Experimental results

Ce21Fe8Bi7C12 (Fm-3m, Z = 4, 293 K, diffraction) was studied experimentally, and its unit cell volume equals 4330 Å³.
As measured, LiTl (Pm-3m, 2 atoms per cell, diffraction) is found to have a unit cell volume of 41 Å³.
As measured, YAl3(BO3)4 (huntite, R32, hexagonal axes, Z = 3) is found to have a unit cell volume of 540 Å³.
Pd2Al3 (D5_13, P-3m1, 5 atoms per cell) was studied experimentally, and its unit cell volume equals 80 Å³.
La2Sn5 (Cmmm, Z = 4, polycrystal, powder X-ray diffraction) was studied experimentally, and its unit cell volume equals 780 Å³.
Na3HTe (cubic antiperovskite, Pm-3m, 5 atoms per cell, 300 K, synchrotron powder XRD) was studied experimentally, and its unit cell volume equals 108 Å³.
As measured, Sm7VSe8O4 (Pbam, 40 atoms per cell, diffraction) is found to have a unit cell volume of 867 Å³.
As measured, GaFe3 (Pm-3m, 4 atoms per cell, diffraction) is found to have a unit cell volume of 50 Å³.
As measured, BaPt2As2 (P4/nmm, 10 atoms per cell, X-ray diffraction) is found to have a unit cell volume of 209 Å³.
As measured, PdSb2 (pyrite, Pa-3, 12 atoms per cell) is found to have a unit cell volume of 267 Å³.
As measured, CdO (Fm-3m, 8 atoms per cell, diffraction) is found to have a unit cell volume of 104 Å³.
As measured, Ca3La3B5O15 (P63mc, Z = 2, 293 K, diffraction) is found to have a unit cell volume of 614 Å³.
LaNi2AsN (Cmcm, Z = 4, 300 K, powder X-ray diffraction) was studied experimentally, and its unit cell volume equals 296 Å³.
Mg2Sn (antifluorite, Fm-3m, Z = 4) was studied experimentally, and its unit cell volume equals 312 Å³.
As measured, C10H14B2Cl4MnN2O4 (P-1, 37 atoms per cell, 100 K, diffraction) is found to have a unit cell volume of 406 Å³.
SnP2S6 (layered rhombohedral R3, R3, hexagonal axes, Z = 3, hexagonal setting) was studied experimentally, and its unit cell volume equals 605 Å³.
CaPd2Al3 (hexagonal YNi2Al3 type, P6/mmm, 18 atoms per cell, single crystal, 300 K, single-crystal X-ray diffraction) was studied experimentally, and its unit cell volume equals 322 Å³.
As measured, CaSc2S4 (Pnma, Z = 4, diffraction) is found to have a unit cell volume of 578 Å³.
YbH4I3O11 (P-1, 38 atoms per cell, diffraction) was studied experimentally, and its unit cell volume equals 481 Å³.
K4Ge2Au7 (R-3m, hexagonal axes, Z = 3, diffraction) was studied experimentally, and its unit cell volume equals 994 Å³.
UGa3 (AuCu3-type cubic, Pm-3m, Z = 1, quoted from earlier work) was studied experimentally, and its unit cell volume equals 77 Å³.
Te2Ru (Pnnm, 6 atoms per cell, diffraction) was studied experimentally, and its unit cell volume equals 136 Å³.
As measured, LaTiGe (P4/nmm, 6 atoms per cell, powder X-ray diffraction) is found to have a unit cell volume of 141 Å³.
As measured, Mg2Mo3O8 (P63mc, 26 atoms per cell, 293 K, diffraction) is found to have a unit cell volume of 284 Å³.
InMo6S8 (rhombohedral, R-3, 45 atoms per cell, hexagonal axes) was studied experimentally, and its unit cell volume equals 828 Å³.
As measured, YbInNi4 (F-43m, 24 atoms per cell, powder X-ray diffraction) is found to have a unit cell volume of 340 Å³.
As measured, BH4C6BrO2 (C2/c, 56 atoms per cell, 120 K, diffraction) is found to have a unit cell volume of 677 Å³.
As measured, PrN (rocksalt, Fm-3m, Z = 4) is found to have a unit cell volume of 138 Å³.
As measured, ZnNi3N (Pm-3m, Z = 1, powder) is found to have a unit cell volume of 53 Å³.
LiCaPO4 (P31c, 42 atoms per cell, diffraction) was studied experimentally, and its unit cell volume equals 489 Å³.
As measured, Os (hexagonal close-packed, P63/mmc, 2 atoms per cell, 300 K, powder XRD) is found to have a unit cell volume of 28 Å³.
As measured, MnWN2 (β, P63/mmc, Z = 2, X-ray powder diffraction) is found to have a unit cell volume of 81 Å³.